DFT results

According to r2SCAN+rVV10, ArSe2 in P6/mmm, #191 has an average volume per atom of 44.5 Å3/atom.

At the DFT-r2SCAN level, Ca2AgGe2Si in Fmmm shows an average volume per atom of 22.3 Å3/atom.

At the DFT-r2SCAN level, cadmium dolomite (MgCdC2O6) shows an average volume per atom of 10.3 Å3/atom. Experimentally, MgCdC2O6 (R-3) has a volume of 10.30 Å³/atom (diffraction).

According to DFT-r2SCAN, AlNb2W3 in P4/mmm has an average volume per atom of 16.4 Å3/atom.

At the PBE0 level, K2WO4 in C2/m, #12 shows an average volume per atom of 18.8 Å3/atom. Experiment gives it a volume of 18.36 Å³/atom (diffraction).

According to DFT-PBEsol, Sc4PtZnAlGa in R3m, #160 has an average volume per atom of 18.1 Å3/atom.

According to rev-vdW-DF2, Zr4S2Se5Te in P3m1, #156 (-0.5% biaxial strain in the (0001) plane) has an average volume per atom of 24.8 Å3/atom.

At the DFT-PBEsol level, CdHgZn4S2Te4 in C222 shows an average volume per atom of 26.7 Å3/atom.

According to rVV10, skutterudite LaRu4P12 has an average volume per atom of 16.2 Å3/atom.

According to HSE12, Cs2TeF4Br2 in I4/mmm, #139 has an average volume per atom of 32.7 Å3/atom.

At the DFT-r2SCAN level, Al3SiP2ON7 in Pm shows an average volume per atom of 10.8 Å3/atom.

At the DFT-r2SCAN level, ordered Mg0.5Cd0.5Te in P4/mmm, #123 shows an average volume per atom of 27.4 Å3/atom.